First-principles data

Compound	Symmetry	System	lab value	Method	Remark	Result
rhombohedral InAlO<sub>3</sub>	R3m	+2.4% biaxial strain in the (0001) plane, other dimensions held	-	DFT-PBEsol	-	CBM effective mass 0.24 m_0
tetragonal BaHg<sub>2</sub>In<sub>6</sub>	P4/mmm	-	-	DFT-PBEsol	-	magnetization M 0.00 μB per atom
tetragonal Na<sub>2</sub>Sc<sub>2</sub>Sb<sub>2</sub>O	I4/mmm	-	-	r2SCAN+rVV10	-	ρ 4.62 g/cc; energy relative to the most stable decomposition products 197 meV atom⁻¹; atomization energy per atom 4.11 eV/atom; density of states at the Fermi level 0.05 per eV per atom
moschelite (HgI)	-	-	volume = 34.92 Å³/atom (150 K, diffraction)	rev-vdW-DF2	-	average volume per atom 35.7 Å3/atom
SrEu2BN3	P4/mmm	-	-	DFT (r2SCAN)	-	ρ 6.33 g/cc; energy relative to the most stable decomposition products 32 meV atom⁻¹; atomization energy per atom 5.00 eV/atom; density of states at the Fermi level 0.13 per eV per atom
tetragonal LaNiAsN	P4/nmm	-	-	DFT (r2SCAN)	-	ρ 6.46 g/cc; energy relative to the most stable decomposition products 207 meV atom⁻¹; atomization energy per atom 4.88 eV/atom; density of states at the Fermi level 0.46 per eV per atom
rhombohedral Na<sub>4</sub>BeAs<sub>2</sub>	R-3m	-	-	hybrid DFT (HSE06)	-	calculated E<sub>gap</sub> 1.29 eV
cubic La<sub>2</sub>CrO<sub>6</sub>	Fm-3m	-	La2CrO6 (C2/c): band gap = 2.39 eV (powder, diffuse reflectance absorption edge)	DFT-PBE	-	calculated E<sub>g</sub> (direct) 0.66 eV
Sr2MnMoO6	P21/c	-	Sr2MnMoO6 ((NH4)3FeF6 type, Fm-3m): density = 5.516 g/cm³ (X-ray density)	DFT (r2SCAN)	-	ρ 5.53 g/cc; energy relative to the most stable decomposition products -9 meV atom⁻¹; atomization energy per atom 5.63 eV/atom
zinc-blende CdS	F-43m	+2.4% biaxial strain in the (001) plane	unstrained CdS (F-43m): volume = 24.81 Å³/atom (diffraction)	PBEsol+D3	-	average volume per atom 24.5 Å3/atom
monoclinic CrNbS<sub>2</sub>Se<sub>2</sub>	P2/m	-2.4% uniaxial strain along [010]	-	rev-vdW-DF2	-	maximum first-shell Se–neighbour separation r<sub>max</sub> 2.591 Å; mean transverse normal strain 0.590 %
Bi2InPSe3	P3m1, #156	-	-	hybrid DFT (HSE06)	-	calculated E<sub>g</sub> (direct) 1.30 eV
trigonal FeIn<sub>2</sub>O<sub>4</sub>(OH)	P3m1	-	-	DFT (r2SCAN)	-	ρ 5.95 g/cc; energy relative to the most stable decomposition products 31 meV atom⁻¹; atomization energy per atom 4.54 eV/atom
monoclinic Be<sub>3</sub>B<sub>2</sub>C<sub>4</sub>N<sub>4</sub>	C2	-	-	r2SCAN+rVV10	-	calculated E<sub>g</sub> (direct) 1.97 eV
monoclinic CsNaO	P2<sub>1</sub>/c	-	-	r2SCAN+rVV10	-	average volume per atom 22.5 Å3/atom
tetragonal RbAuF<sub>4</sub>	I4/mcm	-	-	hybrid DFT (HSE06)	-	calculated E<sub>g</sub> (direct) 4.72 eV
AgBiW2O8	I-4	Nb on W's site	-	the study of a defect (r2SCAN, against HSE06's band edges, with one trapped carrier's self-interaction removed)	-	defect formation energy at mid-gap under the most favorable growth conditions 0.22 eV; photon energy at the acceptor emission maximum 2.29 eV; classical capture barrier height in the configuration coordinate diagram 1.67 eV
hexagonal NpB<sub>2</sub>	P6/mmm	-	saturation moment per atom = 0.1 μB (AlB2 type, approximate, magnetization)	DFT (r2SCAN)	-	maximum local moment m<sub>max</sub> 2.63 μ_B; saturation magnetic polarisation J<sub>s</sub> 0.97 T; modulus of the electron spin polarization P(E<sub>F</sub>) 31 %
cubic NaSbO<sub>3</sub>	Fd-3m	-	-	DFT (r2SCAN)	-	clamped-ion dielectric permittivity ε(∞) 3.19; lowest optical phonon frequency 118 cm^-1; top of the phonon spectrum at Γ with the LO–TO correction applied 823 cm^-1; frequency ω for in-phase motion of sodium and its periodic copies 154 cm^-1
monoclinic Ca<sub>2</sub>Pt<sub>3</sub>O<sub>8</sub>	C2/m	-	-	r2SCAN+U+rVV10	-	calculated E<sub>g</sub> (direct) 1.83 eV
orthorhombic Si<sub>2</sub>Se<sub>3</sub>Cl<sub>2</sub>	Amm2	-	-	the Bethe-Salpeter equation (on r2SCAN's bands)	-	E<sub>b</sub>^BSE (lowest singlet exciton) 0.496 eV
trigonal AgBiSe<sub>2</sub>	P-3m1	-	-	HSEsol	-	magnetization M 0.00 μB per atom
rocksalt ScN	-	neutral nitrogen monovacancy, 32-atom cell	-	DFT-PBEsol	-	average DOS within approximately ±0.4 eV of the Fermi level 0.150 states/eV per atom
tetrataenite (NiFe)	-	(1 0 1)-oriented surface, 4.1 Å film	-	DFT-PBE	-	surface energy per unit area 2.10 J/m²
orthorhombic Cs<sub>2</sub>KAlAs<sub>2</sub>	Ibam	-	-	r2SCAN+rVV10	-	average volume per atom 33.6 Å3/atom
rhombohedral OsBe<sub>2</sub>Si<sub>2</sub>	R-3m	-	-	DFT (r2SCAN)	-	E<sub>f</sub> -0.02 eV/atom
Mg4PbSi	P4/mmm	-	-	PET-OMAD-S (machine-learned potential)	-	average volume per atom 23.6 Å3/atom
C-doped GaAs (10^17 cm⁻³) grown at 800 °C with an anion share of 0	-	-	-	VASP (PBEsol)	-	common logarithm of the number of holes per cubic centimeter 17.44; log₁₀ of the concentration of compensating charges in cm⁻³ 12.52; log10 of the solubility limit in cm⁻³ 15.01; supersaturation of the dopant 0.425 eV
montroydite (HgO)	Pnma	-	-	rev-vdW-DF2	-	magnetization M 0.00 μB per atom
tetragonal Cs<sub>3</sub>K<sub>9</sub>O<sub>4</sub>I<sub>4</sub>	P4/mmm	-	-	r2SCAN+rVV10	-	ρ 3.45 g/cc; atomization energy per atom 2.81 eV/atom
monoclinic SbAs<sub>3</sub>Se<sub>6</sub>	Cm	-	-	r2SCAN+rVV10	-	average volume per atom 24.9 Å3/atom
monoclinic Na<sub>3</sub>AlP<sub>2</sub>	C2/c	neutral aluminum monovacancy, 24-atom cell, from the pure elements	-	DFT-PBE	doubtful: it includes the strain energy of another functional's geometry	defect formation energy 4.07 eV